{"formula": "K2MnCr2S6", "sg": "C2/m", "xc": "r²SCAN shifted to the HSE06 gap", "calculated onset above band gap [eV]": 0.16, "onset of direct absorption at 10 per μm [eV]": 1.54, "direct absorption at 589 nm [per μm]": 13, "efficiency of an ideal solar cell 0.5 μm thick by direct absorption [%]": 28.3}
{"formula": "BaGa2Ge2O8", "sg": "P21/c", "xc": "BLYP", "lattice constant a [Å]": 8.964, "lattice constant b [Å]": 10.174, "lattice constant c [Å]": 9.627, "cell angle β [degrees]": 90.40}
{"formula": "Gd3NpO4Br4", "sg": "Amm2", "xc": "r²SCAN+rVV10", "distance to the next valence band of its spin [eV]": 0.00}
{"formula": "orthorhombic PtLa₄O₈", "sg": "#65", "case": "at 1.5 GPa", "xc": "DFT-r2SCAN", "calculated smallest direct gap [eV]": 2.518}
{"formula": "monoclinic Bi₂AgSe₃Cl", "sg": "#11", "case": "Pb_{Bi}, site 2e at 0.19 0.25 0.93", "xc": "DD-RSH-CAM", "transition level above valence band (0/-1) [eV]": 0.00, "transition level below conduction band (0/-1) [eV]": 1.17}
{"formula": "W₂NiP metallic glass", "xc": "DFT-r2SCAN", "remark": "a learned potential made the glass", "Kubo-Greenwood resistivity at 300 K [μΩ cm]": 180}
{"formula": "rhombohedral LaYSbBi", "sg": "#160", "xc": "HISS+SOC", "density of states within about 0.2 eV of the Fermi level [states/eV per atom]": 0.105}
{"formula": "ilmenite-type NbNaO₃", "sg": "#148", "experiment": "NbNaO3 (Pbcm): smallest direct gap = 4.45 eV (295 K, spectroscopic ellipsometry)", "xc": "MN15-L", "calculated smallest direct gap [eV]": 4.798}